Values from experiment

- ScS (Fm-3m, 8 atoms per cell, Guinier powder X-ray diffraction): unit cell volume (experimental) 140 Å³, or 17.50 Å³ per atom